DFT (r2SCAN) predicts that BaAgS2O8 in C2/m, #12 has a field gradient Vzz (Ag) of -14.6 ×10²¹ V/m², a field gradient's asymmetry (Ag) of 0.23, a field gradient Vzz (Ba) of -13.3 ×10²¹ V/m², a field gradient's asymmetry (Ba) of 0.11, a quadrupole coupling size (Ba) of 76.0 MHz and a highest NQR line (Ba) of 38.1 MHz. DFT (r2SCAN) predicts that Mn2Co4AlSn in R-3m has a density of 8.30 g/cm³, an energy above competing phases of 15 meV/atom, a cohesive energy of 4.26 eV/atom and a states at Fermi level of 0.48 per eV per atom. r2SCAN+rVV10 gives YHo2K3Se6 in C2/m, #12 a formation energy of -2.06 eV per atom. r2SCAN+rVV10 gives Zn-In-Hf-Al-O glass (cation ratio Zn:In:Hf:Al = 57:24:14:5) (remark: a learned potential made the glass) a density of 6.398 g/cm³, a Young's modulus of 103.146 GPa, a mean coordination of the cations of 4.743, a mean bond length of 2.037 Å and a formation energy of -2.081 eV/atom. r2SCAN+rVV10 gives SnCe2Rb3S6 in C2/m, #12 a volume of 28.8 Å³ per atom. r2SCAN with spin–orbit coupling gives thionyl dichloride (SOCl2) in P21/c, #14 a valence spin splitting of 0.00 meV, a valence spin splitting coefficient α of 0.00 eV Å, a conduction spin splitting of 0.00 meV and a conduction spin splitting coefficient α of 0.00 eV Å. DFT (r2SCAN) predicts that AuPtY2 in P21/m, #11 has a reflectance (450 nm) of 40 %, a reflectance (550 nm) of 43 %, a reflectance (633 nm) of 57 % and a reflectance (650 nm) of 59 %. r2SCAN with HSE06 band edges gives a crystalline Mo3WC4 electrode on amorphous HfO2, with 7 interfacial O atoms per nm² (remark: a learned potential made the glass; doubtful) a hole barrier of 3.46 eV. DFT (r2SCAN) gives BaAgSn3 in I4mm a plasma frequency of 4.63 eV, a rms Fermi velocity of 9.69 ×10⁵ m/s, a resistivity times mean free path of 24.5 ×10⁻¹⁶ Ω m², a lowest plasma frequency of 2.05 eV, a highest plasma frequency of 5.48 eV and a resistivity times mean free path along best axis of 18.1 ×10⁻¹⁶ Ω m². r2SCAN+rVV10 with HSE06 band edges gives CsPbCl3 (110)/Na2S5 (110) a valence offset (film less substrate) of 0.32 eV. hybrid DFT (HSE06) predicts that the oxygen self-interstitial (O(i)) in NbO5As in P4/n, #85 has a transition level above valence band (+2/+1) of 0.18 eV and a transition level below conduction band (+2/+1) of 4.65 eV. DFT (r2SCAN) predicts that ULi3N3 in I4mm, #107 has a formation energy of -0.96 eV per atom. PBE0 gives InCd2AgS4 in I-42m, #121 a lowest optical phonon at the zone centre (negative if imaginary) of 47.39 cm⁻¹. optB86b-vdW gives 2H-tungsten diselenide a volume of 20.6 Å³ per atom. When WSe2 (P63/mmc) is measured, the volume is 20.26 Å³/atom (diffraction). r2SCAN with spin–orbit coupling gives CaMgS2 in R-3m a valence split off energy of 0.090 eV, a valence spin splitting of 0.00 meV, a valence spin splitting coefficient α of 0.00 eV Å, a conduction spin splitting of 0.00 meV and a conduction spin splitting coefficient α of 0.00 eV Å. optB88-vdW gives Al5RhRu4 in P4/mmm, #123 a volume of 13.5 Å³ per atom. DFT (r2SCAN) predicts that ScHgOSe in C2/m, #12 has a lowest optical phonon at the zone centre (negative if imaginary) of 15.68 cm⁻¹, a mean electronic relative permittivity of 8.328 and a long-wavelength refractive index (mean over directions) of 2.886. DFT (r2SCAN) gives SrPbHgO2Cl2 in Cm a bulk modulus of 43 GPa. DFT (r2SCAN) predicts that SnPt3La2 in P63/mmc, #194 has an absorption of a small sphere in water (400 to 700 nm) of 13 μm²/μm³ and an absorption of a small sphere in water (700 to 1350 nm) of 4.9 μm²/μm³. r2SCAN+rVV10 predicts that In2O3 (110) grown on Sc2O3 (110) has a work of separation of 3.09 J/m², a shortest distance across of 2.09 Å and an interface dipole of 0.845 eV. HSE06 with spin–orbit coupling predicts that the GaSb/Ga0.875In0.125Sb interface, coherently strained to (001)-oriented GaSb has an electron barrier from the first layer into the second of -0.088 eV, a hole barrier from the first layer into the second of -0.048 eV, a calculated first layer's gap of 0.589 eV and a calculated second layer's gap of 0.453 eV. DFT (r2SCAN) gives Ti3PdIn4 in P4/mmm a plasma frequency of 3.02 eV, a rms Fermi velocity of 3.52 ×10⁵ m/s, a resistivity times mean free path of 20.2 ×10⁻¹⁶ Ω m², a lowest plasma frequency of 2.70 eV, a highest plasma frequency of 3.16 eV and a resistivity times mean free path along best axis of 18.1 ×10⁻¹⁶ Ω m². DFT (r2SCAN) gives NbV4Ni4P4 in I4/m a quadrupole coupling size (V) of 2.35 MHz, a highest NQR line (V) of 0.503 MHz, a field gradient Vzz (Ni) of -2.39 ×10²¹ V/m², a field gradient's asymmetry (Ni) of 0.55, a quadrupole coupling size (Ni) of 9.38 MHz and a highest NQR line (Ni) of 4.92 MHz. rVV10 predicts that WSn2S5Se in P3m1, #156 has an elastic constant C33 of 40.14 GPa, an elastic constant C44 of 10.68 GPa and a Poisson's ratio (Hill average) of 0.260.